r²SCAN+rVV10 gives ScMnBa2S5 (space group #36) an energy above the convex hull of 63 meV atom⁻¹, an E_coh of 5.01 eV/atom and a volumetric mass density of 4.00 g/cc.
r²SCAN+rVV10 gives non-crystalline Si95N5 (2.368 g/cc) (remark: a learned potential made the glass; this method failed its lab check; its conductivities tend to be low) an Allen-Feldman thermal conductivity at 100 K of 0.461 W/(m·K), an Allen-Feldman thermal conductivity at 150 K of 0.612 W/(m·K), an Allen-Feldman thermal conductivity at 200 K of 0.697 W/(m·K), an Allen-Feldman thermal conductivity at 250 K of 0.747 W/(m·K), an Allen-Feldman thermal conductivity at 400 K of 0.814 W/(m·K) and an Allen-Feldman thermal conductivity at 500 K of 0.831 W/(m·K).
DFT (r2SCAN) gives PtCa2N2 (space group #139) a net magnetic moment μ of 0.00 μ_B/atom.
r²SCAN with HSE06 band edges predicts that Bi vacancy in Mg3BiN (space group Pm-3m) has a transition level ε(+2/+3) measured from the VBM of 0.03 eV, a transition level ε(+2/+3) measured down from the CBM of 1.23 eV, a transition level ε(+1/+2) measured from the VBM of 0.43 eV, a transition level ε(+1/+2) measured down from the CBM of 0.83 eV, a transition level ε(0/+1) measured from the VBM of 1.26 eV and a transition level ε(0/+1) measured down from the CBM of 0.00 eV.
r²SCAN+rVV10 gives Tc(10-11) deposited on YF3(010) (remark: this method failed a lab check: work of separation) an interfacial work of separation of 0.71 J/m².
r²SCAN shifted to the HSE06 gap gives LaRbF4 (space group #62) a threshold energy for direct absorption of 1 per micrometer of 9.22 eV, a theoretical optical absorption onset relative to E_g of 0.10 eV, a threshold energy for direct absorption of 10 per micrometer of 9.43 eV, a direct absorption coefficient at 589 nm of 0.00 per μm and an ideal PCE at 0.5 μm absorber thickness (direct transitions only) of 0.0 %.
DFT (PBEsol) gives CrBaS2 (space group #129) ((001)-plane biaxial strain: -3%) a lattice strain perpendicular to the (001) planes of 1.066 %.
DFT (PBEsol) gives WRbCs2F6 (space group #225) a lowest zone-center optical phonon frequency (negative if imaginary) of -99.46 cm^-1.
DFT (r2SCAN) predicts that O as an interstitial at the interface of WSi2(110) on Si(001) (1.12×10¹⁴ per cm²) (remark: another sort of site lies lower; an idealized interface; this method failed its lab check) has an E_rel of an interstitial in bulk Si vs. the main interface site of 0.68 eV, an interfacial interstitial energy relative to the main interface site of 0.00 eV, an energy of an interstitial in bulk WSi2 relative to the main interface site of 4.49 eV and a substitutional impurity energy on the tungsten site in the bulk region of WSi2, referenced to the principal interface site of 3.65 eV.
rMGGAC predicts that PtBa4P (space group #10) ((010)-plane biaxial strain: -0.5%) has an electronic density of states near the Fermi level (within about 0.2 eV) of 0.609 states/eV per atom.
DFT (r2SCAN) predicts that an O-on-C substitution in ordered Nb2CSi0.5Ge0.5 (space group #187) (1 of 8 replaced) has a lattice parameter a of 3.262 Å, a cell parameter along the c axis of 12.29 Å, an average distance from the impurity site to the 6 nearest atoms of 2.255 Å and a change in average atomic volume of 0.066 %.
DFT (r2SCAN) gives H as an interstitial at the interface of C54-TiSi2(311) on Si(111) (1.3×10¹⁴ per cm²) (remark: the contact is strongly strained; an idealized interface; this method failed its lab check) an E_rel of an interstitial in bulk Si vs. the main interface site of 1.42 eV, an interfacial interstitial energy relative to the main interface site of 0.00 eV and a relative energy of the interstitial in the interior of C54-TiSi2 (main interface site = 0) of 0.26 eV.
hybrid DFT (HSE06) gives CoLa3Ge2 (space group #62) a theoretical band gap of 0.00 eV.
SevenNet-0 (machine-learned potential) predicts that caesium hexafluorohafnate (Cs2HfF6) (space group #225) has a volume per atom of 23.0 Å^3/atom. Experimentally, Cs2HfF6 (P-3m1) has a volume of 19.65 Å³/atom (diffraction).
DFT (PBEsol) gives Ag2LuO4 (space group #88) a formation energy of -1.40 eV/atom.
r²SCAN+rVV10 shifted to the HSE06 gap gives C16H20Gd2O20S2 (space group P-1) a refractive index at 589 nm nearly normal to the bc plane of 1.62, a n(589 nm) at 47° from c of 1.79 and a principal refractive index at 589 nm (28° from b) of 1.81.
DFT (r2SCAN) predicts that Sn4Ga4Ba3 (space group #71) has a volumetric mass density of 5.91 g/cc.
HISS gives the AuKS3(001) surface (space group #15) (d_slab = 10.3 Å) a theoretical lowest direct band-gap energy E_dir of 3.598 eV.
hybrid DFT (HSE06) predicts that Ba6N3H2Br (space group #12) has a theoretical E_g^dir of 2.12 eV.
r²SCAN+D3(BJ) predicts that ordered SnSSe0.75Te0.25 (space group #156) has a formation energy of -0.44 eV/atom.
DFT (r2SCAN) predicts that Mn8Si2B3 (space group #59) has a volume per atom of 10.8 Å^3/atom.
DFT (r2SCAN) gives Ga2CdAu2La (space group #164) an electronic density of states near the Fermi level (within about 0.2 eV) of 0.469 states/eV per atom.
DFT-LDA gives 2H-germanium carbide (remark: doubtful: it includes the strain energy of another functional's geometry) an E − E(R3m) of 3.27 meV atom⁻¹.
DFT (r2SCAN) predicts that ZnRh2Fe (space group #123) has an absorptive part of the interband relative permittivity at 3 eV of 18 and an absorptive part of the interband relative permittivity at 5 eV of 6.1.
DFT (PBEsol) gives YLi3As2 (space group #164) a formation energy of -1.02 eV/atom.
DFT (r2SCAN) gives AcPt2Pb (space group Pmma) a C_abs/V of a small sphere in water (400–700 nm) of 17 μm²/μm³ and a C_abs/V of a small sphere in water (700–1350 nm) of 5.4 μm²/μm³.
r²SCAN+rVV10 predicts that CdAg2P2S6 (space group #15) (temperature: 300 K) has a frequency below which phonons contribute 50% of κ_L of 30 cm^-1 and a frequency below which phonons contribute 90% of κ_L of 82 cm^-1.
DFT (r2SCAN) gives MoZr4C5 (space group #87) a compression modulus of 251 GPa.
DFT (r2SCAN) gives InBiBa2O6 (space group #225) a volume per atom of 15.2 Å^3/atom.
DFT (r2SCAN) gives the F 1s core level of K3TaF8 (space group P63mc) (reference: LiF, in space group 225) a XPS binding energy shift of 1.61 eV, a core-level shift in the initial-state approximation of 2.35 eV and a core-level shift due to final-state effects of -0.74 eV.
DFT (r2SCAN) gives Ta2Zn4O9 (space group #165) a lattice thermal conductivity κ_a at 300 K from r2SCAN BTE calculations of 2.83 W/(m·K), a κ_ph(300 K) parallel to b from the Peierls–Boltzmann equation at the r²SCAN level of 2.83 W/(m·K), a κ_L,c(300 K) from DFT (r2SCAN) + phonon BTE of 3.10 W/(m·K), a r2SCAN BTE mean free path Λ_50 at 50% thermal conductivity accumulation at 300 K of 21.8 nm, a directionally averaged lattice thermal conductivity κ_l at 300 K for a monoisotopic composition (Peierls–Boltzmann equation, r2SCAN) of 2.96 W/(m·K) and a proportion of heat-carrying phonon scattering due to four-phonon interactions in an r2SCAN BTE calculation at 300 K of 15.9 %.
r²SCAN+rVV10 gives non-crystalline B37H32N31 (2.618 g/cc) (remark: a learned potential made the glass; the glass is under strong stress) a harmonic c_V at 500 K of 1.58 J/g·K and a harmonic c_V at 600 K of 1.81 J/g·K.